{"formula": "Ta₂TiNb₃", "sg": "R3̄m, #166", "xc": "PET-OMat-S (machine-learned potential)", "formation energy per atom [eV atom⁻¹]": 0.14}
{"formula": "NaN3", "sg": "R-3m", "xc": "DFT (r2SCAN)", "formation energy per atom [eV atom⁻¹]": -0.13, "observed": "formation enthalpy 21.3 kJ/mol, or 0.0552 eV/atom (298 K)"}
{"formula": "LiNbO3-type LiTaO₃", "xc": "vdW-DF2", "formation energy per atom [eV atom⁻¹]": -3.06, "observed": "formation enthalpy -1416 kJ/mol (rhombohedral, powder, 298 K, oxide melt solution calorimetry with thermochemical cycle)"}
{"formula": "BiSiTe₃", "sg": "R3̄, #148", "xc": "HSE06+D3", "formation energy per atom [eV atom⁻¹]": -0.20}
{"formula": "CaThH₄", "sg": "P4/mmm, #123", "xc": "DFT-PBEsol", "formation energy per atom [eV atom⁻¹]": -0.58}
{"formula": "beta-SeO2", "sg": "Pmc21", "xc": "rVV10", "formation energy per atom [eV atom⁻¹]": -0.77, "observed": "SeO2 (P42/mbc): formation enthalpy -230 kJ/mol (298 K)"}
{"formula": "Cd₄SSe₂Te", "sg": "P4̄m2, #115", "xc": "DFT (LDA)", "formation energy per atom [eV atom⁻¹]": -0.50}
{"formula": "MnPt₈", "sg": "I4/mmm, #139", "xc": "rev-vdW-DF2", "remark": "doubtful: it includes the strain energy of another functional's geometry", "formation energy per atom [eV atom⁻¹]": -0.15}
{"formula": "Ba4SrAg5", "sg": "P4/mmm", "xc": "DFT (r2SCAN)", "formation energy per atom [eV atom⁻¹]": -0.23}
{"formula": "HfMoSb₄", "sg": "Cm, #8", "xc": "HSE06+D3", "formation energy per atom [eV atom⁻¹]": -0.38}
{"formula": "HfPtPd2", "sg": "P4/mmm", "xc": "hybrid DFT (HSE06)", "formation energy per atom [eV atom⁻¹]": -1.12}
{"formula": "Ba8RhP3Cl4", "sg": "R-3m", "xc": "r2SCAN+rVV10", "formation energy per atom [eV atom⁻¹]": -1.82}
{"formula": "BaIr₂As₂", "sg": "C2/c, #15", "xc": "DFT (r2SCAN)", "formation energy per atom [eV atom⁻¹]": -0.73}
{"formula": "BaFePuO₆", "sg": "P3̄1c, #163", "xc": "r2SCAN+U", "formation energy per atom [eV atom⁻¹]": -2.36}
{"formula": "Ta11Au2C9", "sg": "R3m", "xc": "DFT (r2SCAN)", "formation energy per atom [eV atom⁻¹]": -0.64}
{"formula": "C22H24N2NiO8", "sg": "P-1", "xc": "r2SCAN+rVV10", "formation energy per atom [eV atom⁻¹]": -0.36}